DFT results

r²SCAN predicts that monoclinic Ag<sub>2</sub>Mo<sub>3</sub>Te<sub>3</sub>O<sub>16</sub> (C2) (remark: has imaginary modes; without LO-TO splitting) has an ω<sub>max</sub>(Γ) of 935 cm-1.
GGA-PBEsol gives InGaO<sub>3</sub> II (+0.75% shear strain between [0001] and [11-20]) (remark: without LO-TO splitting) an ω<sub>max</sub>(Γ) of 650 cm-1.
GGA-PBEsol predicts that ZnTeO4 (P2/c) (at 4 GPa) (remark: without LO-TO splitting) has an ω<sub>max</sub>(Γ) of 772 cm-1.
GGA-PBEsol predicts that tetragonal ordered Ga<sub>0.6</sub>Al<sub>0.4</sub>P<sub>0.4</sub>Sb<sub>0.6</sub> (I-4m2) (remark: without LO-TO splitting) has an ω<sub>max</sub>(Γ) of 384 cm-1.
SevenNet-0 (machine-learned potential) predicts that tetragonal Ir<sub>4</sub>Ru<sub>5</sub>Ni (P4/mmm) (remark: without LO-TO splitting) has an ω<sub>max</sub>(Γ) of 286 cm-1.
MACE-MPA-0+D3(BJ) (machine-learned potential) predicts that trigonal Zr<sub>2</sub>SnS<sub>2</sub>Se<sub>4</sub> (P3m1) (+2.4% uniaxial strain along [11-20]) (remark: without LO-TO splitting) has an ω<sub>max</sub>(Γ) of 304 cm-1.
r²SCAN predicts that tetragonal Ta<sub>2</sub>W<sub>2</sub>Al (I4/mmm) (remark: without LO-TO splitting) has an ω<sub>max</sub>(Γ) of 321 cm-1.
r²SCAN gives monoclinic InF<sub>2</sub> (C2/m) (remark: without LO-TO splitting) an ω<sub>max</sub>(Γ) of 407 cm-1.
HISS predicts that tetragonal BaMgCu (P4/nmm) (remark: without LO-TO splitting) has an ω<sub>max</sub>(Γ) of 231 cm-1.
optB86b-vdW predicts that cubic zinc oxide (ZnO) (F-43m) (-0.8% uniaxial strain along [110]) (remark: without LO-TO splitting) has an ω<sub>max</sub>(Γ) of 384 cm-1. In experiments on ZnO (P63mc), the highest zone-centre phonon is 552 cm⁻¹ (the silent B1 mode, at 10 K, by inelastic neutron scattering, on a single crystal).
SOGGA predicts that Ir2AgZn3 (Cmmm) (remark: without LO-TO splitting) has an ω<sub>max</sub>(Γ) of 237 cm-1.
r²SCAN gives hexagonal lithium cadmium borate (remark: without LO-TO splitting) an ω<sub>max</sub>(Γ) of 1325 cm-1.
GGA-PBEsol gives tetragonal cadmium aluminate (CdAl<sub>2</sub>O<sub>4</sub>) (P-42m) (remark: doubtful: two programs disagree under PBEsol; without LO-TO splitting) an ω<sub>max</sub>(Γ) of 724 cm-1.
HSE gives Cd5S3Se2 (I-4m2) (-2% uniaxial strain along [001]) (remark: without LO-TO splitting) an ω<sub>max</sub>(Γ) of 280 cm-1.
GGA-PBEsol gives rhombohedral ordered In<sub>0.8</sub>Al<sub>0.2</sub>As<sub>0.8</sub>Sb<sub>0.2</sub> (R3m) (+1.5% shear strain between [1-100] and [11-20]) (remark: without LO-TO splitting) an ω<sub>max</sub>(Γ) of 348 cm-1.
r²SCAN gives rhombohedral BiSc<sub>6</sub>O<sub>12</sub> (R-3) (remark: without LO-TO splitting) an ω<sub>max</sub>(Γ) of 659 cm-1.
r²SCAN+rVV10 gives tetragonal Ag<sub>2</sub>HgGeTe<sub>4</sub> (I-4) (remark: without LO-TO splitting) an ω<sub>max</sub>(Γ) of 212 cm-1.
r²SCAN predicts that monoclinic Sr<sub>2</sub>PtTiO<sub>6</sub> (P2<sub>1</sub>/c) (remark: without LO-TO splitting) has an ω<sub>max</sub>(Γ) of 800 cm-1.
r²SCAN gives trigonal SrRu<sub>2</sub>O<sub>6</sub> (P-31m) (-3% biaxial strain in the (0001) plane) (remark: without LO-TO splitting) an ω<sub>max</sub>(Γ) of 652 cm-1. Experimentally, unstrained SrRu2O6 (layered hexagonal, Ru honeycomb, P-31m) has a highest zone-centre phonon of 632.5 cm⁻¹ (powder, 300 K, polarized Raman).
PET-OMat-S (machine-learned potential) predicts that monoclinic Cu<sub>2</sub>CdSiS<sub>4</sub> (Pc) (on the lattice of Cu2ZnSiS4) (remark: without LO-TO splitting) has an ω<sub>max</sub>(Γ) of 530 cm-1.
r²SCAN+rVV10 gives monoclinic Rb<sub>3</sub>GdI<sub>4</sub>Br<sub>2</sub> (C2) (remark: without LO-TO splitting) an ω<sub>max</sub>(Γ) of 149 cm-1.
GGA-PBEsol predicts that Rh3CoGa2 (P2/m) (remark: doubtful: it relaxed to a cell whose proportions differ from the given one's by over 8%; without LO-TO splitting) has an ω<sub>max</sub>(Γ) of 249 cm-1.
PET-OMat-S (machine-learned potential) gives Sn3Pb3Si2 (P3m1) (-0.5% biaxial strain in the (0001) plane) (remark: without LO-TO splitting) an ω<sub>max</sub>(Γ) of 391 cm-1.
r²SCAN+U gives orthorhombic lanthanum titanium trioxide (remark: without LO-TO splitting) an ω<sub>max</sub>(Γ) of 655 cm-1. In the lab, LaTiO3 (Pnma) shows a highest zone-centre phonon of 655 cm⁻¹ (300 K, polarized micro-Raman).